Computed values

Calculations on tungsten sulfide tetrabromide (space group P-1) (at 0.5 GPa) with DD-r2SCANH yield a calculated band gap of 2.68 eV.
Calculations on SnHgBa (space group P6_3/mmc) with r2SCAN + spin-orbit coupling (remark: The undoped crystal's own electrons and holes change the coefficient by 10 μV/K or more up to 10²⁰ per cm³ at 300 K, up to 10²⁰ at 600 K and up to 10²⁰ at 900 K, and the second set's often at heavier doping and lower temperature too. Those values, of which some even have their sign reversed, hang on the overlap, and on giving electrons and holes the same relaxation time. r2SCAN can close a real gap) yield a undoped Seebeck coefficient (a, 300 K) of 2 μV/K, a undoped Seebeck coefficient (a, 600 K) of -17 μV/K, a undoped Seebeck coefficient (a, 900 K) of -32 μV/K, a undoped Seebeck coefficient (c, 300 K) of -19 μV/K, a undoped Seebeck coefficient (c, 600 K) of -52 μV/K and a undoped Seebeck coefficient (c, 900 K) of -82 μV/K.
With r2SCAN, we obtain for Pt5Ta3 (space group P4/mmm) a mean interband ε2 from 800 to 2500 nm of 22.
Calculations on HgPd4Li2Ge (space group R-3m) with HSE06 yield a calculated band gap of 0.00 eV.
With r2SCAN, we obtain for the (11-2) surface of AgGa(SO4)2 (space group C2/m) a surface energy of 0.40 J/m².
With r2SCAN, we obtain for AuCuPd2Ba4P4 (space group Imm2) a formation energy of -1.03 eV per atom.
With HSE06, we obtain for Lu4Sb2BiAs (space group R-3m) (1 + 1 superlattice) a volume of 27.3 Å³ per atom.
With r2SCAN, we obtain for AlBeNa4Si4O12Cl (space group I-4) an energy above hull of 0.0 meV/atom, a cohesive energy of 5.70 eV/atom and a density of 2.36 g/cm³. Experimentally, it has a density of 2.28 g/cm³ (tugtupite).
Calculations on Sn7TiMg8As16 (space group I-4) with HSEsol yield a density of 4.41 g/cm³ and an energy above competing phases of 47 meV/atom.
With r2SCAN, we obtain for InAu5Eu (space group I-4m2) a formation energy of -0.50 eV per atom.
With HISS, we obtain for SrCaAu2Ga2 (space group P-3m1) (-1.5% uniaxial strain along [1-100]) a density of states within about 0.2 eV of the Fermi level of 0.419 states/eV per atom, an energy relative to the unstrained cell of 1.551 meV/atom and a uniaxial stress, positive in tension of -1.406 GPa.
Calculations on PSiF7 (space group P-1) with LDA (remark: doubtful) yield an electron effective mass of 2.37 electron masses.
Calculations on Ga2AlB2P5 (space group R3m) (+2% uniaxial strain along [0001]) with PET-OMAD-S (machine-learned potential) yield a volume of 16.7 Å³ per atom.
Calculations on NiCa2Ge3 (space group Fmmm) with r2SCAN yield a colour CIELAB (L*) of 71, a colour CIELAB (a*) of 0.00, a colour CIELAB (b*) of 1 and a colour CIELAB (C*) of 1.
Calculations on Sr3Mn2FeO9 (space group P-3m1) (at 300 K) with r2SCAN+U yield a frequency below which heat is carried in 100 nm grains (50%) of 105 cm-1 and a frequency below which heat is carried in 100 nm grains (90%) of 324 cm-1.
Calculations on GaAu (space group Pnma) with MACE-MPA-0 (machine-learned potential) yield a volume of 18.6 Å³ per atom. Experimentally, it has a volume of 17.14 Å³/atom (diffraction).